First-principles data

compound; space group; system; functional; remark; calculated band gap [eV]; experimental value
C16H4Cl4N4; P-1; at 1.5 GPa; HSE06+D3; -; 2.29; -
Fe₃PtNi₂; Cmmm; -; DFT-LDA; -; 0.00; -
In₂BiTe; P4/mmm; using the In₂BiSe cell parameters; HSE06 hybrid DFT; -; 0.00; -
Nb₂Si₃C₅; R3m; -; HSE06 hybrid DFT; -; 0.00; -
Ag₄AsSe₄Cl; I4̄; -; HSE06 hybrid DFT; -; 1.03; -
CaTiO₃ (calcium titanate); Pbcm; -; r2SCANh; -; 3.85; CaTiO3 (Pnma): band gap = 3.49 eV
MgBe₂S₃; Imm2; -; HSE06 hybrid DFT; -; 4.04; -
Ca2La2MgTi3O12; P1; -; HSE06 hybrid DFT; -; 3.83; -
ordered Zn₀.₅Cd₀.₅P₂; Pc; -; BEEF-vdW; -; 1.52; -
BiTeI; P3m1; -; DFT-LDA; -; 1.09; band gap = 0.38 eV (trigonal layered ambient-pressure phase)
K2Rh2NpS6; C2/m; -; HSE06 hybrid DFT; -; 2.11; -
Sc₂PSbO₈; Cmmm; -; HSE06 hybrid DFT; -; 2.88; -
Pt₅Zn₂Sn; Pbam; -; HSE06 hybrid DFT; -; 0.00; -
ScAg₂Si₂; I4/mmm; -; r2SCAN meta-GGA; -; 0.00; -
SmDyS₂I₂; Pmm2; -; HSE06 hybrid DFT; 4f levels left out; 3.47; -
MoBr2; P21/c; -; r2SCAN+U+rVV10; -; 1.55; -
ordered MgSe₀.₅Te₀.₅; I4̄2d; biaxially strained by +1.5% in the (100) plane; HSE06 hybrid DFT; -; 3.19; -
Zn₂Al₃CrO₈; R3̄m; -; GW (G0W0 from r2SCAN); -; 5.09; -
scheelite-type terbium chromate(V); -; -; HSE06 hybrid DFT; 4f levels left out; 2.15; -
Mg₂Hg₄SSe₅; P3m1; biaxially strained by -2% in the (0001) plane; r2SCAN-L; -; 0.00; -
Fr₃P₂Cl₉; P3̄m1; -; HSE06 hybrid DFT; -; 2.86; -
BaCuSO; Pmmm; +1.5% uniaxial strain along [001], other dimensions held; HSE06 hybrid DFT; -; 0.00; -
BaMnO₄ (barium manganate); P2₁2₁2₁; -; HSE06 hybrid DFT; -; 1.84; -
MgZrIrIn; F4̄3m; -; TM; -; 0.78; -
Sc₄Cu₂O; I4/mmm; -; r2SCAN meta-GGA; -; 0.00; -
PbReO₄F; C2/m; -; HSE06 hybrid DFT; -; 4.28; -
ordered ZnGe₀.₅Si₀.₅N₂; P2₁; -; GW (G0W0 from r2SCAN); -; 4.45; -
ordered In₀.₅Al₀.₅S; C2/c; -; HSE06 hybrid DFT; -; 1.38; -
WCu₆Ti₅; Cmmm; -; r2SCAN meta-GGA; -; 0.00; -
Li2SrSe2; P-3m1; (11-20) surface, 12.9 Å film; TPSS; -; 3.00; -
CoPaTe₂; R3m; -; HSE06 hybrid DFT; -; 0.74; -
CdFeC₂O₆; R3̄; opposite spins on successive (101̄1) layers; r2SCAN meta-GGA; -; 1.20; -